Formula & Symmetry & Theory & Remark & top zone-centre optical mode [cm⁻¹] & observed \\
\hline
orthorhombic N & C2221 & HSE06+D3 & without LO-TO splitting & 2554 & N2 (Pa-3): highest zone-centre phonon = 2328 cm⁻¹ (Raman) \\